Computed values

Q: What does r2SCAN+U give for double perovskite La2NiTiO6?
A: The largest spin moment within a sphere is 1.69 μB and the best other order less best altermagnet is -5.6 meV per magnetic atom.
As measured, it has an ordered moment of 2.05 μB (for Ni, 1.5 K, neutron powder diffraction).

Task: estimate the r2SCAN result for MnCo4Sn6 (space group Cm, #8).
Answer: largest spin moment within a sphere 4.27 μB

Task: estimate the r2SCAN+U result for PbMnIrO6 (space group P-31c, #163).
Answer: largest spin moment within a sphere 2.61 μB

Task: estimate the r2SCAN result for CuSb(PO4)2 (space group P21/m, #11).
Answer: largest spin moment within a sphere 0.69 μB

Q: What does r2SCAN give for Sr2MnPd3Sb4 (space group P-4m2, #115)?
A: The largest spin moment within a sphere is 4.09 μB.

Task: estimate the r2SCAN result for NiRh2Cu (space group I-4m2, #119).
Answer: largest spin moment within a sphere 0.33 μB

Task: estimate the r2SCAN+U result for MgTi2O4 (space group I41/a).
Answer: largest spin moment within a sphere 0.66 μB and best other order less best altermagnet -2.3 meV per magnetic atom

Q: What does r2SCAN give for Ti5Pt4Ga (space group P4/mmm)?
A: The largest spin moment within a sphere is 0.74 μB.

Task: estimate the r2SCAN+U+rVV10 result for FeSb2F12 (space group P-1).
Answer: largest spin moment within a sphere 3.50 μB

Q: What does r2SCAN give for Zr5FeRu4 (space group P4/mmm, #123)?
A: The largest spin moment within a sphere is 1.50 μB.

Q: What does r2SCAN+U give for calcium ferrite (space group Pmmn, #59)?
A: The largest spin moment within a sphere is 4.00 μB, the mean spin splitting in the top 1 eV of filled states is 0.002 eV, the mean spin splitting in the bottom 1 eV of empty states is 0.00 eV and the best other order less best altermagnet is 0.7 meV per magnetic atom.
In experiments on CaFe2O4 (Pnma), the ordered moment is 4 μB (for Fe, 4.2 K).

Task: estimate the r2SCAN+U result for LiMnGaF6 (space group P-31c, #163).
Answer: largest spin moment within a sphere 4.31 μB, mean spin splitting in the top 1 eV of filled states 0.004 eV, mean spin splitting in the bottom 1 eV of empty states 0.006 eV and best other order less best altermagnet 0.3 meV per magnetic atom

Q: What does r2SCAN+U give for Zn2TaMoO6 (space group P21/m, #11)?
A: The largest spin moment within a sphere is 1.73 μB and the best other order less best altermagnet is -2.1 meV per magnetic atom.

Q: What does r2SCAN give for Mg5Co (space group C2/m, #12)?
A: The largest spin moment within a sphere is 1.70 μB.

Q: What does r2SCAN give for V3Fe2Al2 (space group R-3m, #166)?
A: The largest spin moment within a sphere is 1.65 μB.

Q: What does r2SCAN give for RbRhTeO6 (space group P312, #149)?
A: The largest spin moment within a sphere is 0.87 μB.

Q: What does r2SCAN give for VNi2Pt (space group I4/mmm, #139)?
A: The largest spin moment within a sphere is 0.74 μB.

Q: What does r2SCAN+rVV10 give for LaGdO2I2 (space group P4mm, #99)?
A: The largest spin moment within a sphere is 6.86 μB.

Task: estimate the r2SCAN+U result for Ca2CoScO6 (space group P21/c, #14).
Answer: largest spin moment within a sphere 1.65 μB and best other order less best altermagnet -1.6 meV per magnetic atom

Q: What does r2SCAN+rVV10 give for RbMnBi (space group P4/nmm, #129)?
A: The largest spin moment within a sphere is 4.37 μB.
In the lab, RbMnBi (P4/nmm) shows an ordered moment of 4.24 μB (powder, for Mn, 4.2 K, neutron diffraction).

Task: estimate the r2SCAN+U result for CaCoTe2O8 (space group Cmmm).
Answer: largest spin moment within a sphere 2.63 μB

Task: estimate the r2SCAN result for Y2FeC4 (space group Ibam, #72).
Answer: largest spin moment within a sphere 0.51 μB

Q: What does r2SCAN give for TiFeAl5 (space group P4/mmm, #123)?
A: The largest spin moment within a sphere is 1.36 μB.

Task: estimate the r2SCAN result for Y5CoZn4 (space group P4/mmm, #123).
Answer: largest spin moment within a sphere 1.56 μB